Simulation summary

We ran HSE on Ac2N2Se [C2/c] and found that its calculated E_g^dir is 1.70 eV, its calculated band gap with SOC is 1.40 eV and its calculated minimum vertical band gap in the presence of SOC is 1.71 eV.
When Cu2GaAlO4 [P-3m1] is calculated with HSE, the calculated E_g^dir is 3.90 eV and the calculated band gap with SOC is 2.86 eV. Experimentally, CuAl0.5Ga0.5O2 (alloy, R-3m) has a band gap of 2.84 eV (optical absorption).
When Na2Ga2GeS6 [Fdd2] is calculated with HSE, the calculated E_g^dir is 3.88 eV. Experiment gives Na2Ga2GeS6 (Fdd2) a band gap of 3.1 eV.
We ran HSE on C14H8ClCuN5O4 [Cc] and found that its calculated E_g^dir is 3.48 eV.
We ran HSE on K3Na3ZnF8 [R-3m] and found that its calculated E_g^dir is 7.18 eV and its calculated band gap with SOC is 7.15 eV.
We ran HSE on CaCoF4 [Cmmm] and found that its calculated E_g^dir is 5.24 eV.
We ran HSE on HfOS [P4/nmm] and found that its calculated E_g^dir is 1.99 eV, its calculated band gap with SOC is 1.87 eV and its calculated minimum vertical band gap in the presence of SOC is 1.87 eV.
When Sr2OBrCl [C2/m] is calculated with HSE, the calculated E_g^dir is 4.90 eV and the calculated band gap with SOC is 4.84 eV.
We ran r2SCAN+U on Cs6Fe9O16 [R32] and found that its calculated E_g^dir is 3.21 eV.
When Ba2Cu3O4Cl2 [I4/mmm] is calculated with r2SCAN+U, the calculated E_g^dir is 1.58 eV.
We ran r2SCAN+rVV10 on GeAs2Se5 [C2] and found that its calculated E_g^dir is 1.04 eV.
When Cu2Cd3O5 [Immm] is calculated with r2SCAN+U, the calculated E_g^dir is 1.17 eV.